Calculations on C22H12S4 [P-1, #2] with r²SCAN+rVV10 yield a volume of 10.7 Å³/atom. When it is measured, the volume is 10.92 Å³/atom (93 K, diffraction).
With r²SCAN, we obtain for MgGaF5 [P2_12_12_1, #19] a bulk over shear modulus of 1.92, a longitudinal sound speed of 5.58 km/s, a transverse sound speed of 3.09 km/s, a mean sound speed of 3.45 km/s, a Debye temperature of 459 K and a minimum lattice thermal conductivity of 1.3 W/(m K).
Calculations on Rb2TcCl6 [Fm-3m, #225] with r²SCAN+SOC yield an orbital moments (spins along c, Cl) of 0.003 μB and an orbital moments (spins along a, Cl) of 0.003 μB.
Calculations on fergusonite-type EuTaO4 (temperature: 600 K) with r²SCAN yield a cubic forces at classical thermal displacements percent of harmonic of 21, a four phonon percent of heat carrying phonons scattering of 10 and a tunnelling percent of conductivity of 17.